Simulation summary

We ran r2SCAN+rVV10 on Sr2Ge2Bi (P4/mbm) and found that its N_4d(EF) of Sr in states/(eV·Sr atom) is 0.17, its N_4s(EF) of Ge in states/(eV·Ge atom) is 0.024, its N_4p(EF) of Ge in states/(eV·Ge atom) is 0.28, its N_6s(EF) of Bi in states/(eV·Bi atom) is 0.037 and its N_6p(EF) of Bi in states/(eV·Bi atom) is 0.19. We ran r2SCAN+rVV10 on a LuNbO₄ (010) (C2/c)/SrIn₂P₂ (0001) (P6₃/mmc) junction and found that its work of separation (WoS) is 0.76 J/m2, its shortest distance across the interface is 2.25 angstrom and its dipole-induced potential shift at the interface is -0.05 eV. When holes in Mg6SiO8 (Fm-3m) is calculated with HSE06 with spin–orbit coupling, the absolute Seebeck coefficient S(T = 600 K) at doping level N = 1e+18 cm⁻³ is 859 μV/K, the absolute Seebeck coefficient S(T = 600 K) at doping level N = 1e+19 cm⁻³ is 661 μV/K, the absolute Seebeck coefficient S(T = 600 K) at doping level N = 1e+20 cm⁻³ is 462 μV/K and the absolute Seebeck coefficient S(T = 600 K) at doping level N = 1e+21 cm⁻³ is 263 μV/K. When rhombohedral Cd₃GeCl₈ (R3̄m) is calculated with r2SCAN+rVV10, the energy above the hull (EAH) is 27 meV/atom, the E_coh is 2.83 eV per atom and the volumetric mass density is 3.85 g/cm³. When P4mm PbTiO3(210) on Pa-3 RuSe2(100) is calculated with r2SCAN+rVV10 with HSE06 band edges, the valence band offset of PbTiO₃ with respect to RuSe₂ is -0.29 eV and the conduction band offset of PbTiO₃ with respect to RuSe₂ is 1.34 eV. We ran DFT-r2SCAN on tetragonal Ca₂RhCu₃Ge₄ (calcium rhodium copper germanide) (P4̄m2) and found that its enthalpy of formation is -0.46 eV per atom. We ran DFT-r2SCAN on SrMnAl11 (C2/m) and found that its bulk modulus B0 is 72 GPa. When orthorhombic Ba₃LaO₄ (barium lanthanum oxide) (Pmn2₁) is calculated with DFT-r2SCAN (remark: has imaginary modes), the most negative phonon frequency is -41 cm⁻¹. We ran r2SCAN+rVV10 with HSE06 band edges on Li₃NbO₄ (110) (I4̄3m) on BaZnF₄ (010) (Cmc2₁) and found that its valence band offset of Li₃NbO₄ with respect to BaZnF₄ is 2.31 eV and its conduction band offset of Li₃NbO₄ with respect to BaZnF₄ is 0.628 eV. We ran DFT-HSE06 on orthorhombic In₂W₃O₁₂ (indium tungsten oxide) (Pbcn) (-1.5% biaxial strain in the (001) plane) and found that its unit-cell parameter a is 13.39 angstrom, its b-axis lattice constant is 9.572 angstrom, its lattice constant c is 9.916 angstrom, its volumetric mass density is 5.084 g/cm³, its mean nearest-neighbour distance is 1.803 angstrom and its distance from oxygen to the closest atom in its first coordination shell is 1.758 angstrom. Experimentally, In2W3O12 (Pbcn) has a = 13.382, b = 9.614, c = 9.713 Å (diffraction, on the paper's own axes). We ran DFT-r2SCAN on FeCu4Zn5 (P4/mmm) and found that its free-carrier plasma energy without interband screening is 7.78 eV, its smallest principal Drude plasma energy ħω_p is 7.47 eV, its lowest plasmon energy ħω_pl is 12.86 eV, its Q_LSP (−ε′/ε″) at 633 nm is 1.1, its solar absorptance at zero transmittance is 24 % and its visible light transmittance of a 10 nm film is 35 %. We ran rVV10 on monoclinic AlMgBF₈ (Cm) and found that its enthalpy of formation is -3.35 eV per atom. When HfCuZn4 (P4/mmm) is calculated with DFT-r2SCAN, the ε″ (interband, 3 eV) is 16 and the ε″ (interband, 5 eV) is 7.6. We ran MN15-L on Zr4SiGe (P4/nbm) (1 + 1 superlattice) and found that its density of states within about 0.4 eV of the Fermi energy is 0.536 states/eV per atom. We ran DFT-HSE06 on WMo2O6 (P42/mnm) and found that its size of the largest magnetic moment inside any molybdenum atomic sphere is 1.61 μ_B. We ran r2SCAN+rVV10 on monoclinic Sr₂Mg₂Bi₃ intermetallic (C2/m) and found that its ⟨V_Bader⟩(Sr) is 21.6 Å³, its ⟨V_Bader⟩(Mg) is 8.5 Å³ and its ⟨V_Bader⟩(Bi) is 56.4 Å³.